DFT results

Crystal & Space group & experiment & Functional & T$_{Debye}$ [K] \\
\hline
triiron silicide & Fm-3m & Debye temperature 501 K (from elastic constants at 0 K) & r²SCAN0 & 517 \\